Simulation summary

PBE gives trigonal ordered Cd₀.₅Zn₀.₅S [P3m1, No. 156] a computed minimum direct energy gap of 1.447 eV.
r2SCAN+U+rVV10 gives CoNbCl6 [P1] a heat of formation of -1.31 eV per atom.
B3LYP predicts that monoclinic W₂ScCuO₈ [C2/c, No. 15] has a computed minimum direct energy gap of 2.324 eV.
r2SCAN+rVV10 gives orthorhombic BiAgCa [Pnma, No. 62] a mass per unit volume of 7.57 g/cm^3, a cohesive energy per atom of 3.28 eV per atom and a N(EF) of 0.004 per eV per atom.
Boltzmann equation in PBEsol gives tetragonal ThOSe [P4/nmm, No. 129] (temperature: 300) an average phonon thermal conductivity at 300 K from Boltzmann transport with the PBEsol functional of 8.46 W m-1 K-1.
PBE predicts that tetragonal Li₂HCl [P4/mmm, No. 123] has a volume of 13.9 Å^3/atom.
PBEsol predicts that PdTe2 [P-3m1] (+1.6% biaxial strain in the (0001) plane, other dimensions held) has a bulk resistivity at room temperature of 20.2 μΩ-cm. When unstrained PdTe2 (CdI2 type, P-3m1) is measured, the resistivity is 60 μΩ cm (ceramic, 300 K, electrical resistivity).
PBE predicts that rhombohedral ordered Na₀.₅Li₀.₅Ta₀.₅Nb₀.₅O₃ [R3, No. 146] ((0001) plane strained biaxially by -1.6%) has a lattice parameter a of 5.302 Å, a c-axis length of 14.08 Å, a mass per unit volume of 5.809 g/cm^3, a mean nearest-neighbor separation of 1.968 Å, a d_min(Li–first shell) of 2.163 Å and a d_max from Li to its first coordination shell of 2.236 Å.
PBE predicts that hexagonal Ta₅SiC₄ [P6̄m2, No. 187] (spin-paired calculation) has a volume of 12.2 Å^3/atom.
r2SCAN predicts that LuAlCO [P-3m1] has a heat of formation of -1.88 eV per atom.
r2SCAN+rVV10 gives Co7O12 [R3] a total magnetic moment per atom of 0.16 Bohr magnetons per atom.
B3LYP predicts that AlAs ((111) plane strained biaxially by -1%) has a computed minimum direct energy gap of 3.501 eV. Experimentally, unstrained AlAs (zincblende, F-43m) has a smallest direct gap of 3.03 eV (300 K, excitonic gap, high impurity content, photoluminescence).
r2SCAN+rVV10 gives cubic HfTl₂Cl₆ [Fm3̄m, No. 225] a me* of 2.13 m0.
PBE predicts that alpha-GdB₃O₆ has a computed Eg of 2.79 eV.
r2SCAN gives tetragonal Rb₃TaO₈ [I4̄2m, No. 121] an ε∞ of 2.61, a lowest optical phonon frequency at Γ of 41 cm-1 and a maximum zone-center phonon frequency with LO-TO splitting of 901 cm-1.
r2SCAN+rVV10 predicts that cubic BiAuCa₂ [Fm3̄m, No. 225] has a mass per unit volume of 7.57 g/cm^3, a cohesive energy per atom of 3.62 eV per atom and a N(EF) of 0.00 per eV per atom.